Simulation summary

Cl5CrCs3 [I4/mcm] by DFT (PBE) → volumetric mass density 3.13 g cm⁻³, energy relative to competing phases 88 meV/atom, atomization energy per atom 3.14 eV per atom
hcp Mg by DFT (PBEsol) (remark: doubtful) → average Fermi velocity 9.198 10⁵ m/s
MgAgSb [F-43m] by DFT-LDA → cell volume per atom 22 Å^3/atom; vs expt.: MgAgSb (I-4c2): volume = 22.27 Å³/atom (diffraction)
HfMoN4Ti2 [I-4m2], cell parameters taken from HfZrTi2N4 by DFT (PBEsol) → mean nearest-neighbour distance 2.151 angstrom, ⟨d⟩ from the Mo site to its 6 NNs 2.212 angstrom
S2Se2Tl2Zn [C2] by vdW-DF-cx → cell volume per atom 26 Å^3/atom
Cu2NaS4V [P-42m] by HSE06 hybrid DFT → calculated minimum vertical gap between the valence and conduction bands 2.18 eV
silicon (111) functionalized with a 2:1 mixed monolayer of hydrogen and SH by r2SCAN → electron affinity (EA) 4.26 eV
CaCd3 [Pm-3m], compare: unasked by BEEF-vdW → BEEF-vdW formation energy -0.256 eV per atom, standard deviation σ_BEEF of the formation energy E_f 0.067 eV per atom; vs expt.: CaCd3 (phase not stated): formation enthalpy = -30 kcal/mol (298 K)
BeGa2S4 [Pnma] by r2SCANh → cell volume per atom 19 Å^3/atom
gamma-CaO4S [P6222] by Boltzmann equation in r2SCAN → ratio of coherence conductivity κc to total lattice thermal conductivity κL at 300 K (BTE with the r2SCAN functional) 16 %, Tr(κL)/3 (r2SCAN, T = 300 K) 2.71 W/m·K, max-to-min anisotropy ratio of the phonon thermal conductivity at 300 K from r²SCAN BTE calculations 1.51, worst-direction phonon thermal conductivity kph at 300 K (Boltzmann transport, r2SCAN) 2.32 W/m·K, average phonon broadening relative to mode frequency at 300 K from the BTE with the r2SCAN functional 3.0 %; vs expt.: CaO4S (anhydrite, Cmcm): thermal conductivity = 5.1 W/(m K) (298 K, average of literature measurements, mostly 20-35 C)
Ti2ScN [P63/mmc] by PET-OMat-S (machine-learned potential) (remark: without LO-TO splitting) → highest optical phonon frequency at Γ 544 cm^-1
pyrite-type MnSe2 by r2SCAN+rVV10 → volumetric mass density 5.48 g cm⁻³, atomization energy per atom 3.59 eV per atom
WMo3O12 [Pm], +2% uniaxial strain along [100], other dimensions held by HSE06 hybrid DFT → calculated band gap Eg 3.0 eV
K4Ag2AsBi [Amm2], +1.5% biaxial strain in the (001) plane by DFT (PBEsol) (remark: doubtful) → static dielectric constant ε0 13
La2Mn6O9 [R-3], double counting: following, kelvin: 600 by PBEsol+DMFT at 600 K, paramagnetic → paramagnetic bandgap Eg calculated with DMFT 3.1 eV, largest long-lived local moment of the paramagnet along a single axis from dynamical mean-field theory 4.8 μB, maximum instantaneous local moment along a single axis (DMFT) 4.86 μB
Cl3I3Ti2 [Amm2], under uniaxial strain of +1% in the [100] direction by PBE+D3(BJ) → cell volume per atom 30 Å^3/atom
rutile O2Ti [P42/mnm] by DFT (PBEsol) → static dielectric constant ε0 444; vs expt.: static permittivity = 114 (rutile, powder state)
MgTiF6 [R-3] by r2SCAN meta-GGA → volumetric mass density 2.93 g cm⁻³, energy relative to competing phases -63 meV/atom, atomization energy per atom 5.22 eV per atom
zinc-blende InP [F-43m] by DFT (PBEsol) → conduction-band effective mass 0.04 m0; vs expt.: electron mass = 0.077 m_e (zincblende, 300 K)
Ba3HgPt [I4mm] by r2SCAN meta-GGA → volumetric mass density 7.06 g cm⁻³, energy relative to competing phases 89 meV/atom, atomization energy per atom 3.03 eV per atom, electronic density of states at the Fermi level N(EF) 0.71 per eV per atom
SiSr2Zn [R3m] by r2SCAN meta-GGA → total magnetic moment per atom 0.0 μ_B/atom
ZnTe [F-43m] by DFT (PBEsol) → total magnetic moment per atom 0.0 μ_B/atom
cubic Laves phase Ir2Y, substitutional Pd on the Ir site, 1-in-16 replacement by DFT (PBEsol) → substitution energy E_sub 0.0 eV
Ga2Ru3Sr [P6/mmm] by r2SCAN meta-GGA → volumetric mass density 8.25 g cm⁻³, atomization energy per atom 4.57 eV per atom, electronic density of states at the Fermi level N(EF) 0.588 per eV per atom